Calculated properties

According to r2SCAN+D3(BJ), AsB2P [I-42d] has a lowest zone-center optical phonon frequency (negative if imaginary) of 224.8 1/cm, a direction-averaged optical dielectric constant of 9.101 and a n_avg (long-wavelength limit, mean over directions) of 3.017. According to r2SCAN meta-GGA, Nb3Ni2Pt3 [Immm] has a nearest-neighbour Nb–Ni distance of 2.59 Å, a nearest-neighbour Ni–Pt distance of 2.65 Å, a minimum Pt–Pt interatomic distance of 2.80 Å and a nearest-neighbour Nb–Pt distance of 2.81 Å. At the r2SCAN meta-GGA level, PRhSe [P2_13] shows a hole–LO-phonon Fröhlich coupling αh of 0.101, a binding energy of the hole polaron of 4.3 meV, a polaron mass for holes of 0.39 m₀ and an average energy of the polar longitudinal-optic modes of 43 meV. At the r2SCAN meta-GGA level, MoNb2Ru [P4/mmm] shows a real permittivity ε′ at 633 nm of -7.6 and an ε″(633 nm) of 43. According to r2SCAN+rVV10, Cs2NiSb2 [Cmcm] has a principal EFG component Vzz at the Ni site of -4.71 ×10²¹ V/m², a (Vxx − Vyy)/Vzz at the Ni site of 0.84, an absolute value of eQV_zz/h at the nickel nucleus of 18.5 MHz, a highest Ni NQR frequency of 10.3 MHz, a principal EFG component Vzz at the Sb site of 27.5 ×10²¹ V/m² and a (Vxx − Vyy)/Vzz at the Sb site of 0.08. At the r2SCAN meta-GGA level, Ga2Nb3Tc4 [I4/mmm] (remark: the magnetic order is undecided) shows a maximum local moment m_max of 0.48 μB, a saturation magnetization of 0.09 T, a spin polarization ratio at the Fermi energy (absolute value) of 26 % and an energy by which FM order is favored over the best competing order of -0.2 meV per magnetic atom. According to r2SCAN+rVV10 with HSE06 band edges, magnesium substituting for actinium in AcCl3 [P6_3/m] has a (-/0) defect level above the top of the valence band of 1.89 eV and a (-/0) defect level below the bottom of the conduction band of 4.48 eV. According to r2SCAN meta-GGA, the Au2Ga/SiGe (110) contact has a specific interfacial energy of 0.34 J/m². At the r2SCAN meta-GGA level, SrLaGa3O7 [Cmm2] (at 300 K) shows a lattice thermal conductivity (kL) of 1.5 W/m·K, a lattice thermal conductivity κl in the absence of isotopic disorder of 1.5 W/m·K, a polycrystalline lattice thermal conductivity (100 nm grain size) of 1.4 W/m·K, a phonon thermal diffusivity of 0.67 mm²/s, an isochoric heat capacity per unit volume of 2.25 MJ/(m³ K) and a heat-capacity-weighted anharmonic phonon linewidth as a percentage of frequency of 4.7. At the r2SCAN meta-GGA level, ZrNi2Sn [P63/mmc] shows a mean atomic volume of 15.9 Å³ per atom. Experimentally, ZrNi2Sn (Fm-3m) has a volume of 15.45 Å³/atom (diffraction). According to HSE06 hybrid DFT, Ba2MnReO6 [Fm-3m] has a max. abs. magnetic moment per Mn atom (within atomic spheres) of 4.23 μB and a max. abs. magnetic moment per Re atom (within atomic spheres) of 0.40 μB. According to r2SCAN meta-GGA, Gd3BiSn4O14 [R-3m] has an electron effective mass m* of 0.56 m₀. According to G0W0+BSE, AlF6K3 [I4/m] (cell parameters taken from Rb3AlF6) has an EB of the lowest-lying direct exciton of 1.862 eV, an optical gap (lowest bright exciton) of 9.238 eV and a refractive index at 589 nm including excitonic effects of 1.353. Experiment gives unstrained AlF6K3 (I41/a) a refractive index of 1.377 (at 589 nm). At the HSE06 + spin-orbit coupling level, n-type conduction in InScSe2 [R-3m] shows a maximum power factor per unit relaxation time (PF/τ) at 300 K of 13 ×10¹⁰ W/(m K² s), a maximum power factor per unit relaxation time (PF/τ) at 600 K of 45 ×10¹⁰ W/(m K² s) and a maximum power factor per unit relaxation time (PF/τ) at 900 K of 80 ×10¹⁰ W/(m K² s). According to r2SCAN meta-GGA, C4OZr8 [P-4m2] has an unscreened free-carrier plasma energy ħω_p of 3.09 eV, a smallest principal value of unscreened ħω_p of 2.90 eV, an energy of the lowest plasmon mode of 17.35 eV, a percentage of solar radiation absorbed by an opaque slab of 49 %, a fraction of daylight transmitted by a 10-nm-thick film of 35 % and a bandwidth of hyperbolic dispersion of 0.00 eV. According to r2SCAN meta-GGA, CuGe2P3 [Cc] has an elastic constant C44 of 50.2 GPa, an elastic constant C55 of 51.1 GPa, an elastic constant C66 of 65.8 GPa, an elastic constant C15 of 15.5 GPa, an elastic constant C25 of -15.5 GPa and an elastic constant C35 of 0.0 GPa. According to r2SCAN+rVV10, cubic SrHg (111) deposited on orthorhombic GeS (100) has a shortest interatomic distance across the interface of 2.82 Å and a dipole-induced potential shift at the interface of -1.59 eV. At the optB88-vdW level, Al3CoIr2 [P4/mmm] shows a mean density of states in a window of roughly ±0.2 eV centred on EF of 0.279 states/eV per atom, a spin polarization near the Fermi level of 8.32 % and a max. atomic spin moment ms of 0.346 μB. According to r2SCAN meta-GGA, Rh3S4V [P-43m] (calculated at 300 K) has a median free path ℓ of the phonons that carry heat of 23 nm, a median vg (heat carriers) of 2.7 km/s and a median phonon lifetime (heat-carrying modes) of 8.2 ps. According to r2SCAN+rVV10, Cd(H2PO3)2·H2O [P-1] has an electron effective mass me* at 19° from a of 0.87 m₀, an electron effective mass along an axis tilted 7 degrees from [111] of 1.5 m₀ and an electron effective mass along an axis tilted 14 degrees from [01−1] of 4.7 m₀. At the r2SCAN+U level, Bi3Fe3O12SrTi [R3] shows an electron effective mass m* of 14.00 m₀. At the r2SCAN+rVV10 level, Cl4Cs2NpO2 [C2/m] shows an electron effective mass m* of 8.50 m₀. According to PET-OMat-S+D3(BJ) (machine-learned potential), SSeSi [C2/m] (at 3 GPa) has a lowest zone-center optical phonon frequency (negative if imaginary) of 78.61 1/cm. At the r2SCAN meta-GGA level, HfZn2Al5 [C2/m] shows a C_abs/V of a small sphere in water (400–700 nm) of 8.3 μm²/μm³ and a C_abs/V of a small sphere in water (700–1350 nm) of 3.2 μm²/μm³.